DFT results

At the r2SCAN meta-GGA level, Ca2InAl [#38] shows a calculated band gap of 0.00 eV. At the vdW-DF2 level, BaRh2GeAs [#107] shows a calculated band gap of 0.00 eV. According to evGW0@r²SCAN, CsInCdCl6 [#149] (constrained to the CsGaCdCl6 lattice) has a calculated band gap of 6.79 eV. According to HSE06 hybrid DFT, NpGa3 [#123] (+0.75% axial strain in the [110] direction) (remark: not the ground state) has a calculated band gap of 0.00 eV. According to r2SCAN meta-GGA, Pd5Zn2Al [#55] has a calculated band gap of 0.00 eV. According to DD-RSH-CAM, Na2LaTlI6 [R3] has a calculated band gap of 4.77 eV. According to HSE06 hybrid DFT, CuSc6S4 [#63] has a calculated band gap of 0.00 eV. According to HSE06 hybrid DFT, CaPt2AlGa [#129] (constrained to the CaPt2AlSi lattice) has a calculated band gap of 0.00 eV. At the LMBJ level, Zn2GaBiO6 [#146] shows a calculated band gap of 1.59 eV. According to HSE06 hybrid DFT, CsPuGeSe3 [#11] has a calculated band gap of 1.23 eV. At the r²SCAN+rVV10 level, the (010) surface plane of Nb2WRuO8 [#65] (10.3 Å slab) shows a calculated band gap of 0.00 eV. At the r2SCAN meta-GGA level, NbPd6Te [#123] shows a calculated band gap of 0.00 eV. According to HSE06 hybrid DFT, Ba2BeN2 [#139] has a calculated band gap of 1.71 eV. At the r²SCAN+U level, NaAgPuCl5 [#15] shows a calculated band gap of 1.88 eV. At the RS-DDH+SOC level, Mg5SSeTe3 [#160] (-1.6% axial strain in the [0001] direction) shows a calculated band gap of 2.79 eV. According to HSE06+D3(BJ), TaSe2 [#166] (+3% biaxial (0001) strain at constant perpendicular cell length) has a calculated band gap of 0.00 eV. Measurements on unstrained TaSe2 (2H, P63/mmc) find a band gap of 0 eV (a metal, no gap). At the AM05 level, HfMnCoRh [#216] (+1% axial strain in the [001] direction) shows a calculated band gap of 0.00 eV. At the HISS+SOC level, beta-AuSe [#12] (+1.5% [001] uniaxial strain, lateral dimensions fixed) (remark: doubtful) shows a calculated band gap of 0.47 eV. In experiments on unstrained AuSe (β, C2/m), the band gap is 0.7 eV (bulk). According to HSE06 hybrid DFT, AgAlS2 [#166] has a calculated band gap of 2.65 eV. When AgAlS2 (I-42d) is measured, the band gap is 3.13 eV (single crystal, room-temperature gap). According to r²SCAN-L, inverse perovskite Sc3InN has a calculated band gap of 0.00 eV. At the r²SCAN+D4 level, L-SbOF shows a calculated band gap of 3.59 eV. At the HSE06 hybrid DFT level, NaTlIn2I4 [#10] shows a calculated band gap of 1.90 eV. According to MS-B86bl, Sc2SbO2 [#139] has a calculated band gap of 0.00 eV. According to HSE06 hybrid DFT, Mg6B14O26(SO4) [#196] has a calculated band gap of 6.59 eV. According to DD-RSH-CAM, K2ZnCl2Br2 [#139] has a calculated band gap of 5.69 eV. According to HSE06 hybrid DFT, the (11-20) surface plane of KCd2Zn2As3 [#166] (8.4 Å slab) has a calculated band gap of 1.16 eV. According to HISS, a sheet of CuSO4 [P21/m] (2 layers) (remark: not the ground state) has a calculated band gap of 4.51 eV. According to GW (G0W0@r²SCAN), Mg2WO5 [#63] has a calculated band gap of 4.65 eV. According to r2SCAN meta-GGA, Be4AlAsSe4 [#160] has a calculated band gap of 1.76 eV. According to HSE06 hybrid DFT, the (11-20) surface plane of MnPdS2 [#166] (9.3 Å slab) has a calculated band gap of 0.00 eV. According to HSE06 hybrid DFT, CaV2O6 [#15] has a calculated band gap of 4.70 eV. According to vdW-DF-cx, SnSi7 [#8] (+1.6% biaxial (001) strain at constant perpendicular cell length) has a calculated band gap of 0.29 eV.